Calculated properties

formula & symmetry & case & experimental value & method & remark & total (electronic + ionic) dielectric constant \\
\hline
A-type lutetium(III) oxide & - & - & Lu2O3 (cubic, Ia-3): static permittivity 12.5 (bulk value) & DFT-PBE & doubtful & 20.9 \\
F3O4PSn3 & R3 & - & - & DFT-r2SCAN & - & 15.9 \\
B2BeC2 & Pmc21 & - & - & DFT-r2SCAN & - & 10.3 \\
F5NaTi & Immm & - & - & DFT-PBEsol & - & 12.2 \\
Bi(IO3)3 & R-3 & - & - & r2SCAN+rVV10 & - & 15.7 \\
rh-indium sesquioxide & - & [1-100]–[0001] shear strain: +4.5% & - & DFT-PBEsol & doubtful & 13.3 \\
cubic strontium titanium oxide & Pm-3m & uniaxially strained by -4.5% along [111], zero transverse strain & unstrained SrTiO3 (Pm-3m): static permittivity 290 (dielectric spectroscopy up to GHz) & DFT (LDA) & - & 158.0 \\
AlF6Lu & P42/mcm & - & - & DFT-r2SCAN & - & 11.9 \\